{"formula": "tetragonal spinel zinc orthogermanate", "measured": "Zn2GeO4 (R-3): bulk modulus = 117.8 GPa (powder, 295 K, synchrotron X-ray diffraction in a diamond anvil cell)", "xc": "r2SCAN", "bulk modulus K [GPa]": 187}
{"formula": "CsRa2SbBr2", "sg": "P-3m1", "xc": "r2SCAN+rVV10", "net spin moment [μB/atom]": 0.00}